{"formula": "LiNbO3 (ferroelectric R3c, R3c, hexagonal axes, Z = 6, hexagonal setting, XRD)", "source": "experimental", "volume of the unit cell": "317.1 Å³, or 10.57 Å³ per atom"}
{"formula": "CaBa(CO3)2 (paralstonite, P321, 30 atoms per cell)", "source": "experimental", "volume of the unit cell": "402.3 Å³, or 13.41 Å³ per atom"}